Calculated properties

- tetragonal C1 Co2 Cr1 Ga1 in P4/mmm, No. 123, neutral gallium vacancy defect (Vac_{Ga}), cell size N_atoms = 30: DFT (PBEsol) mean density of states in a window of roughly ±0.4 eV centred on EF 0.816 states/eV per atom, spin polarization ratio near the Fermi energy -11.02 %, total spin moment ms of the cell 18.79 μB, max. atomic spin moment ms 1.515 μB
- orthorhombic Ba2 Ge5 N8 in Pmn21, No. 31: r2SCAN meta-GGA volume per atom 14.5 Å³/atom
- monoclinic Gd1 I6 Li1 Na2 in C2, No. 5: r2SCAN+rVV10 magnitude of the Gd spin magnetic moment with spin-orbit coupling 6.98 μB, total spin mag. moment incl. SO coupling 6.98 μB per formula unit
- Pbcn CaNb2O6(100) on I-42m Zr3GeO8(101): r2SCAN+rVV10 W_sep 1.95 J m-2, shortest interatomic distance across the interface 2.14 Å, dipole potential step across the interface -2.71 eV
- monoclinic Al1 Ga1 Te3 in Cc, No. 9: DFT (PBEsol) longitudinal wave velocity of the polycrystalline aggregate 3.102 km s⁻¹, transverse elastic wave velocity in the polycrystal 1.819 km s⁻¹, Debye temperature from elastic constants 191.2 K
- Cu/a-ZrO2: r2SCAN meta-GGA (remark: a learned potential made the glass) vacuum work function of the separated metal slab 4.326 eV, unrelaxed interfacial separation energy per unit area 1.180 J m-2
- La8CuSn2 in C2/m: r2SCAN meta-GGA ρλ product along the least favorable axis 43.1 ×10⁻¹⁶ Ω m²
- tetragonal La2 Mo1 O6 in I41/acd, No. 142, interstitial molybdenum (Mo_{i}), defect formation energy minimized over growth conditions: r2SCAN with HSE06 band edges defect formation energy ΔHD,q (q = -1, EF = EV) 6.67 eV
- orthorhombic Ca3 Ga1 N3 in Cmcm, No. 63: r2SCAN meta-GGA ω_max 689 cm^-1, highest zone-center longitudinal optical phonon frequency 689 cm^-1, average phonon frequency 301 cm^-1, Debye temperature θD from the average phonon frequency 577 K, maximum phonon gap 21 cm^-1, vibrational energy at 0 K 56.0 meV atom⁻¹
- tetragonal Br3 Cs1 Pb1 in I4/mcm, No. 140, +1.6% biaxial strain parallel to (110), zero out-of-plane strain: HSE06 hybrid DFT calculated Eg 2.56 eV
- orthorhombic Mo1 Nb1 W1 in Fmm2, No. 42: r2SCAN meta-GGA electric field gradient Vzz at Mo 1.01 ×10²¹ V/m², electric field gradient asymmetry η at the molybdenum nucleus 0.10, absolute value of eQV_zz/h at the molybdenum nucleus 0.538 MHz, max. NQR freq. (Mo) 0.161 MHz
- tetragonal Ba1 Ga2 Ir1 Rh1 in I-4m2, No. 119: r2SCAN meta-GGA electric field gradient Vzz at Ba -16.0 ×10²¹ V/m², electric field gradient asymmetry η at the barium nucleus 0.00, absolute value of eQV_zz/h at the barium nucleus 91.3 MHz, max. NQR freq. (Ba) 45.6 MHz, electric field gradient Vzz at Rh 7.15 ×10²¹ V/m², electric field gradient asymmetry η at the rhodium nucleus 0.00
- rhombohedral Fe7 Rh6 in R-3, No. 148: r2SCAN meta-GGA volume per atom 13.3 Å³/atom
- Rb3Sc2PaS6 in C2/m: r2SCAN+rVV10 ρλ product along the least favorable axis 276 ×10⁻¹⁶ Ω m²
- monoclinic Ca1 Ge2 Hf1 in P21/m, No. 11: r2SCAN meta-GGA density ρ 7.18 g cm⁻³, decomposition energy (negative if stable) 37 meV atom⁻¹, cohesive energy 4.74 eV atom⁻¹, total density of states (TDOS) at EF 0.27 per eV per atom
- glassy Al0.62Zr0.24Mg0.14Ox: r2SCAN+rVV10 (remark: a learned potential made the glass; this method failed its lab check; its conductivities tend to be low) thermal conductivity (Allen-Feldman, 100 K) 0.507 W/m·K, thermal conductivity (Allen-Feldman, 150 K) 0.776 W/m·K, thermal conductivity (Allen-Feldman, 200 K) 0.979 W/m·K, thermal conductivity (Allen-Feldman, 250 K) 1.13 W/m·K, thermal conductivity (Allen-Feldman, 400 K) 1.37 W/m·K, thermal conductivity (Allen-Feldman, 500 K) 1.45 W/m·K
- CuFeS2 in I-42d: HSE06 hybrid DFT calculated Eg 1.58 eV [experimental value: band gap = 0.53 eV (chalcopyrite)]
- monoclinic Al1 Cu1 Se1 Te1 in Cc, No. 9, substitutional iron on the copper site (Fe_{Cu}): r2SCAN with HSE06 band edges N_unpaired (q = +1) 4, N_unpaired (q = 0) 3
- orthorhombic B1 O2 Se1 Y1 in Cmc21, No. 36, substitutional fluorine on the oxygen site (F_{O}), 4a position (0, 0.12, 0.52), optimal growth conditions for forming this defect: r2SCAN with HSE06 band edges defect formation energy ΔHD,q (q = +1, EF = EV) -0.05 eV, defect formation energy ΔHD,q (q = 0, EF = EV) 2.54 eV, defect formation energy ΔHD,q (q = -1, EF = EV) 5.43 eV
- rhombohedral GdOF: r2SCAN meta-GGA calculated Eg 4.88 eV
- monoclinic Ga1 Ir2 Sn3 Sr2 in Cm, No. 8: r2SCAN meta-GGA electronic density of states N(EF) with SO coupling 0.47 per eV per atom
- η-Ti3Cu3O: r2SCAN meta-GGA ω_max 509 cm^-1, average phonon frequency 233 cm^-1, Debye temperature θD from the average phonon frequency 446 K, maximum phonon gap 141 cm^-1, vibrational energy at 0 K 43.3 meV atom⁻¹, gravimetric heat capacity at constant volume (298 K) 0.442 J/g·K
- rhombohedral Cs4 H8 Na1 Rb3 in R-3m, No. 166: r2SCAN+rVV10 volume per atom 26.9 Å³/atom
- olivine Mg2SiO4: revPBE bulk modulus B 110 GPa [experimental value: bulk modulus = 129 GPa (olivine, single crystal, Brillouin scattering)]